Q: What does r2SCAN give for Mg4Pd2CuAg (R-3m)?
A: The cell volume per atom is 16.2 Å3/atom.

Q: What does r2SCAN give for CuInF5 (C2/c)?
A: The cell volume per atom is 13.3 Å3/atom.

Task: estimate the PET-OMat-S (machine-learned potential) result for FeCoPtNi (Pmmm) (biaxially strained by -1% in the (001) plane).
Answer: cell volume per atom 12.3 Å3/atom

Q: What does rev-vdW-DF2 give for Ta2AlC MAX phase (P63/mmc)?
A: The cell volume per atom is 14.3 Å3/atom.

Q: What does r2SCAN give for CaNi2Si (R-3m)?
A: The cell volume per atom is 16.8 Å3/atom.
In the lab, CaNi2Si (P63/mmc) shows a volume of 17.16 Å³/atom (diffraction).

Task: estimate the PBEsol result for SnSb3 (R-3m).
Answer: cell volume per atom 28.8 Å3/atom

Task: estimate the r2SCAN+D4 result for ZrF2 (P63/mmc).
Answer: cell volume per atom 13.9 Å3/atom

Task: estimate the r2SCAN result for RhAsS (Pmn21).
Answer: cell volume per atom 16.8 Å3/atom

Task: estimate the HSEsol result for Mg2Au2Ga (C2/m).
Answer: cell volume per atom 18.5 Å3/atom

Q: What does rev-vdW-DF2 give for Zr3S4Te2 (P-3m1)?
A: The cell volume per atom is 24.9 Å3/atom.

Q: What does r2SCAN+SOC give for TaNbSi (Fmmm)?
A: The cell volume per atom is 16.1 Å3/atom.

Q: What does PBEsol give for SrZnSn (P63/mmc)?
A: The cell volume per atom is 27.1 Å3/atom.